{"formula": "P21/m TiS3(001) on P42/mnm MgF2(100)", "xc": "r²SCAN+rVV10", "ideal work of separation (W_sep) [J/m2]": 0.194, "shortest interfacial contact distance [Å]": 3.05, "interface dipole [eV]": 0.000884}
{"formula": "orthorhombic BeSiN2", "sg": "Pna2_1, No. 33", "case": "Al atom occupying a Si lattice site, at the chemical potential limit most favorable to the defect", "xc": "r²SCAN with HSE06 band edges", "remark": "further charges may be stable", "defect formation enthalpy with the Fermi energy at midgap [eV]": 0.27}
{"formula": "Zn2Hg4TeSSe4", "sg": "Cm", "case": "1 + 1 superlattice", "xc": "MACE-MPA-0 (machine-learned potential)", "volume per atom [Å³/atom]": 28.6}
{"formula": "ordered WS1.75Se0.25", "sg": "Cm, No. 8", "xc": "PET-MAD-S 1.6+D3(BJ) (machine-learned potential)", "remark": "without LO-TO splitting", "highest-frequency Γ mode without LO–TO splitting [1/cm]": 424}
{"formula": "CuInGaPSe2", "sg": "Imm2, No. 44", "xc": "r²SCAN+rVV10", "mass per unit volume [g cm⁻³]": 5.31, "energy above the convex hull of competing phases [meV atom⁻¹]": 38, "crystal binding energy relative to isolated atoms [eV/atom]": 3.62}
{"formula": "titanium(0001) on rock salt-type calcium oxide (001)", "xc": "r²SCAN+rVV10", "remark": "this method failed a lab check: a work of adhesion's change between two substrates", "separation work [J/m2]": 1.47, "interfacial work of adhesion (bounded above by 2γ of the metal) [J/m2]": 1.47, "contact angle θ [deg]": 113}
{"formula": "Pb0.733Ru0.267Te", "sg": "Fm-3m", "case": "random alloy", "xc": "r²SCAN+rVV10", "remark": "The cell didn't keep the structure that is given, since its atoms moved up to 1.6 Å from their sites and it was strained by 4%, so its values are those of a distorted form", "formation energy per atom [eV/atom]": -0.19}
{"formula": "monoclinic Ba2BiTaO6", "case": "La atom occupying a Ba lattice site", "xc": "HSE", "remark": "The perfect crystal gains by a distortion that a defect or a carrier set off in another calculation, so it is probably unstable at 0 K, and these numbers are for the undistorted form", "(+1/-1) level relative to the valence band maximum [eV]": 3.01, "(+1/-1) level's depth below the conduction band minimum [eV]": 0.52}
{"formula": "GaAs", "sg": "P42/mnm", "case": "+3.6% biaxial strain in the (001) plane, other dimensions held", "xc": "PET-OMat-S (machine-learned potential)", "remark": "without LO-TO splitting", "highest-frequency Γ mode without LO–TO splitting [1/cm]": 242, "expt.": "unstrained GaAs (F-43m): highest zone-centre phonon = 267.5 cm⁻¹ (zone-centre TO phonon)"}
{"formula": "LiCu3MnSe4", "sg": "P-43m, No. 215", "xc": "HSE", "calculated energy gap for one spin direction [eV]": 3.14}
{"formula": "CaMn2P2", "sg": "I4/mmm", "xc": "r²SCAN+U and HSE06", "vibrational frequency with the highest IR intensity [1/cm]": 273, "highest infrared intensity among the vibrational modes [km/mol]": 1145, "total IR intensity [km/mol]": 2301, "maximum polar-mode LO frequency ω_LO [1/cm]": 327}
{"formula": "Zr3NiAu2Zn3", "sg": "P-62m, No. 189", "xc": "r²SCAN", "spectral width of the indefinite-permittivity range [eV]": 0.00, "mean interband ε″ (800–2500 nm)": 36}
{"formula": "Zn3As2O6", "sg": "Pbam, No. 55", "xc": "r²SCAN", "Fröhlich coupling constant α for electrons": 3.37, "polaron binding energy E_pol (electron) [meV]": 189, "electron polaron mass [m_0]": 3.3, "Fröhlich polaron coupling constant for holes": 3.90, "E_b (hole polaron) [meV]": 220, "mean polar LO phonon energy [meV]": 53}
{"formula": "LiMgInO3", "sg": "Imm2, No. 44", "xc": "r²SCAN", "EFG V_zz (Li) [×10²¹ V/m²]": -0.079, "EFG asymmetry parameter η at the Li site": 0.32, "abs(C_Q) for Li [MHz]": 0.076, "max. NQR freq. (Li) [MHz]": 0.039, "EFG V_zz (Mg) [×10²¹ V/m²]": 0.32, "EFG asymmetry parameter η at the Mg site": 0.95}
{"formula": "Cu2InGaSe4", "sg": "I-4, No. 82", "xc": "PET-OMAD-S (machine-learned potential)", "bulk modulus B [GPa]": 24}
{"formula": "Nb4V2Ge3C3", "sg": "C2/c", "xc": "r²SCAN", "formation energy per atom [eV/atom]": -0.56}
{"formula": "Ba4Ge2O", "sg": "P2_1/m, No. 11", "xc": "r²SCAN", "orbital-resolved DOS at E_F for Ba 5d (eV⁻¹ per Ba atom)": 0.15, "orbital-resolved DOS at E_F for Ge 4s (eV⁻¹ per Ge atom)": 0.010, "orbital-resolved DOS at E_F for Ge 4p (eV⁻¹ per Ge atom)": 0.12, "orbital-resolved DOS at E_F for O 2p (eV⁻¹ per O atom)": 0.012}
{"formula": "Y3MgRuIr2Zn2", "sg": "Amm2, No. 38", "xc": "r²SCAN", "absolute local spin moment on Ru including SOC [μB]": 0.27}
{"formula": "Li(H2SeO3)(HSeO3)", "sg": "Pc, No. 7", "case": "at the r2SCAN geometry", "xc": "evGW0", "calculated minimum vertical gap between the valence and conduction bands [eV]": 7.68, "expt.": "optical gap = 4.9 eV (single crystal, 298 K, approximate value, optical absorption edge)"}
{"formula": "Y2Sc4Al3C3", "sg": "C2/c, No. 15", "xc": "r²SCAN", "net magnetization [μB/atom]": 0.08}
{"formula": "Cu2CdSnTe2S2", "sg": "I-42m, No. 121", "case": "random mixed crystal", "xc": "r²SCAN+rVV10", "formation energy per atom [eV/atom]": -0.35}
{"formula": "Ni9GaAl2", "sg": "P4/mmm", "xc": "r²SCAN", "formation energy per atom [eV/atom]": -0.38}
{"formula": "Cu3Ni", "sg": "Pmm2, No. 25", "xc": "HSEsol", "calculated electronic band gap [eV]": 0.00, "expt.": "Cu0.75Ni0.25 (alloy, Fm-3m): band gap = 0 eV (metallic, no gap)"}
{"formula": "KLi3Pa4O12", "sg": "Im-3", "xc": "r²SCAN", "energy above the hull (EAH) [meV atom⁻¹]": 74, "crystal binding energy relative to isolated atoms [eV/atom]": 6.59, "mass per unit volume [g cm⁻³]": 7.08, "formation energy with SOC [eV/atom]": -3.351}
{"formula": "FePtAu2", "sg": "P4mm", "xc": "r²SCAN", "real part ε_1 of the complex permittivity for 633 nm light": -9.4, "imaginary part of the relative permittivity at 633 nm": 22}
{"formula": "Pb2SiC3", "sg": "P3m1", "xc": "HSE", "highest zone-center phonon frequency of the computed cell [1/cm]": 921.9}
{"formula": "MnInSi", "sg": "Pmmm, No. 47", "xc": "GGA-PBEsol", "net magnetization [μB/atom]": 0.00}
{"formula": "Sr2CdSb2", "sg": "Cmc21", "xc": "GGA-PBEsol", "volume per atom [Å³/atom]": 32.5}
{"formula": "BiCo2F9", "sg": "P321, No. 150", "xc": "r²SCAN", "lattice parameter a [Å]": 5.037, "cell length c [Å]": 7.283, "mass per unit volume [g cm⁻³]": 5.166, "average nearest-neighbor distance ⟨d_NN⟩ [Å]": 1.940}
{"formula": "La2Y2CBi2", "sg": "I4/mmm, No. 139", "xc": "r²SCAN+rVV10", "λ at the reflectance dip [nm]": 720, "reflectivity at the bottom of the spectral dip [%]": 30}
{"formula": "Ca6HfO8", "sg": "Fm-3m, No. 225", "xc": "r²SCAN", "lattice thermal conductivity κ_a at 300 K from r2SCAN BTE calculations [W/m·K]": 7.56, "b-axis lattice thermal conductivity at 300 K from the Boltzmann transport equation with r2SCAN [W/m·K]": 7.56, "phonon thermal conductivity along the c axis at 300 K from r2SCAN Boltzmann transport calculations [W/m·K]": 7.56, "phonon mean free path at which the normalized cumulative κ_L reaches 0.5 (BTE with r2SCAN, T = 300 K) [nm]": 52.5, "isotopically pure average lattice thermal conductivity at 300 K (r2SCAN, BTE) [W/m·K]": 7.62, "four-phonon contribution to the total scattering rate of heat-carrying phonons at 300 K (BTE, r2SCAN) [%]": 3.8}
{"formula": "gold(110)/red lead (100)", "xc": "r²SCAN+rVV10", "remark": "this method failed a lab check: work of separation", "ideal work of separation (W_sep) [J/m2]": 0.841}